{"formula": "Na3Y2PuTe6", "sg": "C2/m", "xc": "r2SCAN+rVV10 shifted to the HSE06 gap", "calculated optical absorption onset relative to E_g [eV]": 0.38, "direct optical absorption onset E_onset at 10 μm⁻¹ [eV]": 3.07, "direct absorption coefficient at 589 nm [per μm]": 0.50, "limiting efficiency of a 0.5-micrometre-thick solar cell based on the direct absorption spectrum [%]": 14.9}
{"formula": "MnFe3B2", "sg": "Fmm2", "case": "double counting: fixed, bands: pbesol, kelvin: 600", "xc": "PBEsol+DMFT at 600 K with a fixed double counting, paramagnetic", "energy gap from paramagnetic DMFT [eV]": 0.0, "effective mass enhancement from dynamical mean-field theory": 2.61, "DMFT electronic specific heat coefficient per formula unit [mJ/(mol K²)]": 88.8, "long-time μ_loc (DMFT) [μB]": 1.56, "DMFT instantaneous local magnetic moment [μB]": 2.46}
{"formula": "rhombohedral KTbS2", "sg": "R-3m, no. 166", "xc": "hybrid DFT (HSE06)", "remark": "4f levels left out", "calculated bandgap [eV]": 3.2}
{"formula": "triclinic Hg3As2Cl2", "sg": "P-1, no. 2", "case": "substitutional Ge impurity at the As site, 1 in 10", "xc": "r2SCAN+D3(BJ)", "a [Å]": 4.281, "cell parameter along the b axis [Å]": 5.918, "c [Å]": 8.269, "avg. dopant–NN distance (3 neighbors) [Å]": 2.538, "volumetric strain based on volume per atom [%]": -1.430}
{"formula": "monoclinic Sr2RuO5", "sg": "C2/m, no. 12", "xc": "DFT (r2SCAN)", "heat of formation [eV per atom]": -2.2}
{"formula": "triclinic UPCl10", "sg": "P-1, no. 2", "xc": "hybrid DFT (HSE06)", "calculated minimum direct band gap [eV]": 3.80}
{"formula": "tetragonal Ag2MgSnSe4", "sg": "I-4, no. 82", "xc": "r2SCAN+rVV10", "B/G ratio": 4.31, "speed of longitudinal sound waves [km/s]": 3.59, "transverse sound velocity [km/s]": 1.51, "average sound velocity [km/s]": 1.71, "Debye temperature T_D [K]": 170, "glass limit of κ_lat [W m-1 K-1]": 0.41}
{"formula": "As2O3", "sg": "P21", "lab value": "As2O3 (P21/c): formation enthalpy = -654.7 kJ/mol (298.15 K, critical compilation of thermochemical measurements)", "xc": "r2SCAN+rVV10", "heat of formation [eV per atom]": -1.3}
{"formula": "orthorhombic SrNiZr2N4", "sg": "Cmcm, no. 63", "xc": "DFT (r2SCAN)", "logarithmic derivative of the magnetic moment with respect to volume": 0.63, "bulk modulus [GPa]": 174}
{"formula": "tetragonal GeS (germanium monosulfide)", "sg": "P4/nmm, no. 129", "case": "(1 0 3) surface, top layer S, then Ge, from the bulk band edges", "lab value": "GeS (Pnma): surface electron affinity = 4.11 eV (photoemission ionisation energy minus band gap)", "xc": "r2SCAN+rVV10", "surface EA [eV]": 3.9}
{"formula": "orthorhombic AgHfIrS4", "sg": "Ima2, no. 46", "xc": "r2SCAN+rVV10", "V/N [Å3/atom]": 20}
{"formula": "GaAs0.8125Sb0.1875/In0.3125Al0.6875As0.5Sb0.5 on InP(001)", "xc": "HSE06 + SOC", "conduction band offset E_c(In0.3125Al0.6875As0.5Sb0.5) − E_c(GaAs0.8125Sb0.1875) [eV]": 0.752, "valence band offset E_v(GaAs0.8125Sb0.1875) − E_v(In0.3125Al0.6875As0.5Sb0.5) [eV]": 0.051, "calculated E_g(GaAs0.8125Sb0.1875) [eV]": 0.590, "calculated E_g(In0.3125Al0.6875As0.5Sb0.5) [eV]": 1.393}
{"formula": "monoclinic Ho2O3 (holmium oxide)", "sg": "C2/m, no. 12", "case": "at 300 K", "xc": "DFT (r2SCAN)", "median MFP of heat-carrying phonons [nm]": 31, "median group velocity of heat-carrying phonons [km/s]": 2.8, "κ-weighted median phonon relaxation time [ps]": 10}
{"formula": "tetragonal TiCo2Pt", "sg": "P4/mmm, no. 123", "xc": "DFT (r2SCAN)", "mean atomic spin moment of cobalt including its induced spin density [μB]": 0.92}
{"formula": "tetragonal La2MgNi2", "sg": "P4/mbm, no. 127", "xc": "DFT (r2SCAN)", "⟨V_Bader⟩(La) [Å^3]": 24.2, "⟨V_Bader⟩(Mg) [Å^3]": 15.2, "⟨V_Bader⟩(Ni) [Å^3]": 24.8}
{"formula": "orthorhombic Pb8S7Se", "sg": "Cmmm, no. 65", "case": "substitutional P impurity at the S site (site 2 of 3), 1 in 14", "xc": "DFT (r2SCAN)", "ΔE_sub [eV]": 2.0}
{"formula": "tetragonal AgAu2TaTe4", "sg": "P-42m, no. 111", "case": "H in an interstitial position", "xc": "the study of a defect in HSE06 (with r2SCAN+rVV10's lattice and size correction)", "E_C − E_D (HSE06) [eV]": 1.33, "HSE06 acceptor ionisation energy of the defect, measured from the top of the valence band [eV]": 0.33, "distance of the deepest charge transition level from the closer band edge, calculated with HSE06 [eV]": 0.33, "E_f(H_i⁺, E_F = E_VBM) from HSE06 referenced to H2(g) [eV]": 1.66}
{"formula": "CuP3O9", "sg": "Cc", "xc": "r2SCAN and HSE06", "remark": "signs depend on the cell's orientation", "d31 [pC/N]": -0.2, "d32 [pC/N]": -0.7, "d33 [pC/N]": 0.6, "d35 [pC/N]": 1.7}
{"formula": "rhombohedral Hf2Zr2N3", "sg": "R3m, no. 160", "xc": "WC", "remark": "doubtful: it includes the strain energy of another functional's geometry", "heat of formation [eV per atom]": -1.8}
{"formula": "monoclinic PuZrN2Te", "sg": "P21/m, no. 11", "xc": "DFT (r2SCAN)", "plasma frequency ω_p [eV]": 0.44, "rms band velocity at the Fermi level [×10⁵ m/s]": 1.37, "ρ·λ [×10⁻¹⁶ Ω m²]": 393, "min. plasma freq. [eV]": 0.18, "highest plasma frequency ω_p in any direction [eV]": 0.60, "ρλ along the most favorable axis [×10⁻¹⁶ Ω m²]": 218}
{"formula": "triclinic C19H15NO2", "sg": "P-1, no. 2", "xc": "r2SCAN+rVV10", "heat of formation [eV per atom]": -0.1}
{"formula": "tetragonal Na2GaAlO4", "sg": "I-4, no. 82", "xc": "DFT (r2SCAN)", "effective mass of conduction electrons within the a–b plane [m0]": 0.42, "electron effective mass along the c axis [m0]": 0.39}
{"formula": "cubic SiI4 (silicon tetraiodide)", "sg": "Pa-3, no. 205", "lab value": "a = 12.01 Å (cubic)", "xc": "DFT (PBEsol)", "a [Å]": 11.927}
{"formula": "monoclinic NaTbSi2O6", "sg": "P21/c, no. 14", "xc": "hybrid DFT (HSE06)", "remark": "4f levels left out", "calculated minimum direct band gap [eV]": 6.53}
{"formula": "monoclinic Ba2GdBiO6", "sg": "C2/m, no. 12", "xc": "hybrid DFT (HSE06)", "calculated bandgap [eV]": 3.6}
{"formula": "tetragonal Mn8Ge", "sg": "I4/mmm, no. 139", "case": "-1.6% biaxial strain in the (001) plane", "xc": "DFT (PBEsol)", "V/N [Å3/atom]": 11}
{"formula": "L12 Ni3Ge", "xc": "DFT (LDA)", "electronic density of states near the Fermi level (within about 0.2 eV) [states/eV per atom]": 0.559, "average band velocity magnitude at E_F [10⁵ m/s]": 1.475}
{"formula": "EuCdGeSe4", "sg": "Ama2", "xc": "DFT (PBE)", "V/N [Å3/atom]": 28}
{"formula": "orthorhombic HfPd", "sg": "Cmcm, no. 63", "xc": "DFT (r2SCAN)", "calculated bandgap [eV]": 0.0}
{"formula": "clinoenstatite (magnesium metasilicate)", "case": "substitutional Li impurity at the Mg site, site 4e at 0.24 0.01 0.46", "xc": "DD-RSH-CAM", "remark": "further charges may be stable", "charge-state transition level (1+/0) referenced to the VBM [eV]": 2.29, "charge-state transition level (1+/0) under the CBM [eV]": 7.03, "charge-state transition level (0/1-) referenced to the VBM [eV]": 3.03, "charge-state transition level (0/1-) under the CBM [eV]": 6.28}
{"formula": "β-Al0.75In0.25GaO3/β-AlGaO3 heterojunction on β-AlGaO3(010)", "xc": "a dielectric-dependent hybrid + SOC", "conduction band offset E_c(β-AlGaO3) − E_c(β-Al0.75In0.25GaO3) [eV]": 0.654, "calculated E_g(β-Al0.75In0.25GaO3) [eV]": 5.66, "calculated E_g(β-AlGaO3) [eV]": 6.41}
{"formula": "rhombohedral perovskite mercury titanate", "sg": "R-3c, no. 167", "case": "hole-type charge carriers", "xc": "HSE06 + SOC", "600 K Seebeck coefficient when doped to 1e+18 carriers per cubic centimeter [μV/K]": 736, "600 K Seebeck coefficient when doped to 1e+19 carriers per cubic centimeter [μV/K]": 538, "600 K Seebeck coefficient when doped to 1e+20 carriers per cubic centimeter [μV/K]": 342, "600 K Seebeck coefficient when doped to 1e+21 carriers per cubic centimeter [μV/K]": 165}